## silver tetrachloroaurate (C2/c, no. 15)
r2SCAN and r2SCAN+rVV10 results
optical dielectric constant: 4.74
ionic dielectric constant: 1.91
n: 2.18
optical birefringence: 0.418
electronic zero-frequency reflectivity R(0): 0.137
electronic polarizability volume: 19.1 Å³ per formula unit

## Na3Cd2AsO6 (C2/m, no. 12), As vacancy (V_As), growth conditions giving the lowest defect formation energy
r2SCAN with HSE06 band edges results
defect formation enthalpy with the Fermi energy at midgap: 4.48 eV

## KLi2CeBr6 (R3)
r2SCAN+U results
saturation magnetization: 0.038 T

## gamma-lithium iron dioxide (I4_1/amd, no. 141)
r2SCAN+U results
shear modulus: 90.2 GPa
Young modulus: 223 GPa
Poisson's ratio: 0.23
calculated density: 4.40 g/cc
hydrostatic bulk modulus: 129 GPa
universal anisotropy: 0.91
lab value: LiFeO2 (cubic, Fm-3m): density 4.368 g/cm³ (single crystal); LiFeO2 (disordered rock salt, Fm-3m): bulk modulus 152.8 GPa (300 K, synchrotron powder XRD)

## HfV2N3 (P2_1/m, no. 11), lattice parameters set to HfTi2N3 values
PBEsol results
K0: 220 GPa

## NiAu2GeO4 (P2/m), at 300 K
r2SCAN+U results
phonon frequency below which 50% of the heat is carried: 68 cm-1
phonon frequency below which 90% of the heat is carried: 217 cm-1

## Y4AgTeSe2 (P2/m)
r2SCAN+rVV10 results
electric field gradient Vzz at Ag: -9.02 ×10²¹ V/m²
EFG asymmetry (Ag): 0.34
electric field gradient Vzz at Te: 4.58 ×10²¹ V/m²
EFG asymmetry (Te): 0.19

## LaMoO4 (Cmcm, no. 63), evaluated at temperature T = 600 K
r2SCAN+U results
phonon frequency at 50% of cumulative κ_lat (grain size 100 nm): 78 cm-1
phonon frequency at 90% of cumulative κ_lat (grain size 100 nm): 535 cm-1